Simulation summary

## GaAl2PAs2 (I-4m2)
PBEsol results
calculated minimum direct energy gap: 1.329 eV

## BNbO4 (F-43m)
MS2 results
calculated minimum direct energy gap: 5.152 eV

## rhombohedral In$_3$Al$_2$P$_4$As (R3m, rhombohedral), in the Ga$_3$Al$_2$P$_4$As lattice
r2SCAN+D4 results
calculated minimum direct energy gap: 2.256 eV

## rhombohedral scandium(III) telluride (Sc$_2$Te$_3$) (R-3, rhombohedral), (11-20) surface plane, 10.6 Å thick film
r2SCAN results
calculated minimum direct energy gap: 0.850 eV

## tetragonal RbKCa$_2$As$_2$ (P4mm, tetragonal), in the RbKCa$_2$P$_2$ lattice
evGW0@PBEsol results
calculated minimum direct energy gap: 2.709 eV

## tetragonal scheelite BVO (I4$_1$/a, tetragonal)
evGW0@r2SCAN results
calculated minimum direct energy gap: 3.858 eV

## rhombohedral ordered PbS$_{0.2}$Te$_{0.8}$ (R3m, rhombohedral)
DD-r2SCANH results
calculated minimum direct energy gap: 1.758 eV

## monoclinic Sc$_5$GaN$_6$ (C2/m, monoclinic), (001)-plane biaxial strain: +3%, cell clamped out of plane
GW (G0W0@PBEsol) results
calculated minimum direct energy gap: 2.383 eV

## Ba2HfSTe2Se (Immm)
PBEsol results
remark: doubtful: the gap is so narrow that the bands may be crossed or inverted
calculated minimum direct energy gap: 0.067 eV

## N (P42/mnm)
HSE06+D3 results
calculated minimum direct energy gap: 9.376 eV
experimental value: N2 (Pa-3): optical gap 8.5 eV (film, 6 K, VUV absorption)

## monoclinic Cs$_2$SrGe$_2$Se$_2$S$_2$ (C2/m, monoclinic), in the Cs$_2$SrSn$_2$Se$_2$S$_2$ lattice
r2SCAN results
calculated minimum direct energy gap: 1.253 eV

## Sr2AlNbO6 (I4/m), -1.2% uniaxial strain along [110]
AM05 results
calculated minimum direct energy gap: 3.087 eV

## tetragonal KLaSn$_2$O$_6$ (P4/mmm, tetragonal)
TPSS results
calculated minimum direct energy gap: 2.097 eV

## In3GaSe4 (P3m1), -2.4% uniaxial strain along [11-20], other dimensions held
PBE0@PBE results
calculated minimum direct energy gap: 1.893 eV

## trigonal RbCdInBr$_6$ (P312, trigonal), in the RbCdInCl$_6$ lattice
HSE06 results
calculated minimum direct energy gap: 4.041 eV

## ferroelectric KDP
HSE06 results
calculated minimum direct energy gap: 7.337 eV
experimental value: KH2PO4 (I-42d): band gap 7.0 eV (298 K)

## cubic AgCdIrH$_6$ (F-43m, cubic), in the NaCdIrH$_6$ lattice
HSE06 results
calculated minimum direct energy gap: 4.266 eV

## monoclinic ScGaAl$_2$N$_4$ (Cm, monoclinic)
mBJ results
calculated minimum direct energy gap: 4.469 eV

## monoclinic ordered GeTe$_{0.2}$Se$_{0.8}$ (C2/m, monoclinic), under 3 GPa pressure
HSE06 results
calculated minimum direct energy gap: 0.201 eV

## trigonal Zr$_2$SnS$_6$ (P-3m1, trigonal)
CAM-B3LYP results
calculated minimum direct energy gap: 5.285 eV

## rhombohedral ScC$_3$O$_6$H$_3$ (R3m, rhombohedral)
PBEsol results
calculated minimum direct energy gap: 3.430 eV

## orthorhombic Cu$_2$CdSnS$_2$Te$_2$ (Fmm2, orthorhombic), under 2 GPa pressure
v2-sregTM results
remark: doubtful: the gap is so narrow that the bands may be crossed or inverted
calculated minimum direct energy gap: 0.027 eV